| formula | space group | system | theory | result | lab value |
|---|---|---|---|---|---|
| ScSeS | No. 12 | - | r²SCAN | effective mass of holes in the b direction 0.29 m0; mh at 22° to the (001) plane normal 0.54 m0; mh* at 3° from [10−1] 2.3 m0 | - |
| MgNbNi4 | No. 216 | - | r²SCAN | DOS at EF 0.81 per eV per atom | - |
| Sr4HfZr3O12 | No. 2 | T = 300 K | r²SCAN | cubic force at classical thermal amplitudes (% of harmonic) 14; % of heat-carrying phonon scattering from 4ph processes 10; percentage of lattice thermal conductivity from wave-like tunnelling 16 | - |
| CuAu-ordered copper indium sulfide | No. 115 | biaxially strained by +0.8% in the (001) plane | LDA | cell volume per atom 20 Å³/atom | unstrained CuInS2 (I-42d): volume = 21.04 Å³/atom (diffraction) |
| Rb3BaBi(P2O7)2 | P21 | - | r²SCAN | rigidity modulus 17.0 GPa; Young's modulus E 44.0 GPa; Poisson's ratio 0.29; density ρ 4.08 g/cm³; bulk modulus (K) 35.2 GPa; universal elastic anisotropy (AU) 0.18 | - |
| HfPd4Zn2Ga | P4/mmm | - | r²SCAN | density of states at the Fermi energy including spin-orbit interaction 0.45 per eV per atom | - |
| BaAl2 | No. 191 | - | r²SCAN | wavelength of the reflectance dip 650 nm; R_min at the reflectivity dip 21 % | - |
| K2TiF4Cl2 | No. 12 | - | PBE0 | shear modulus (VRH average) 8.86 GPa; Young's modulus (Voigt–Reuss–Hill average) 22.57 GPa; highest zone-center phonon frequency of the computed cell 602.2 cm⁻¹; Poisson's ratio (Voigt–Reuss–Hill average) 0.274; isotropic aggregate VP 3.380 km/s; isotropic aggregate VS 1.887 km/s | - |